Computed values

| formula | space group | system | functional | remark | formation energy [eV/atom] | experimental value |
|---|---|---|---|---|---|---|
| Fe2Co2PtNi | P6mm | 1 + 1 superlattice | LDA | - | 0.05 | - |
| NiScMg | I4mm, no. 107 | - | PET-OMat-S (machine-learned potential) | - | -0.26 | - |
| GaY | Cmcm, no. 63 | - | PBE | - | -0.67 | formation enthalpy = -140 kJ/mol (powder, high-temperature direct synthesis calorimetry) |
| Au3ZnGa3 | R3m | - | PBEsol | - | -0.16 | - |
| Sn5S4Se | I4/m, no. 87 | - | WC | doubtful: it includes the strain energy of another functional's geometry | -0.46 | - |
| cubic SnRb2Br6 | - | - | PBE | - | -1.22 | - |
| Al9Co3Sc2 | Cmcm, no. 63 | - | r2SCAN | - | -0.54 | - |
| GaNi2La2 | C2/c, no. 15 | - | r2SCAN | - | -0.46 | - |
| LaCaSe2 | I4_1/amd, no. 141 | - | r2SCAN | - | -2.24 | - |
| RuCrZrMo | P4mm, no. 99 | - | PBEsol | - | -0.06 | - |
| Pb2FeSb | P4/nmm, no. 129 | - | r²SCAN+rVV10 | - | 0.06 | - |
| CoK2F6 | Fm-3m, no. 225 | - | PBEsol | doubtful | -2.29 | - |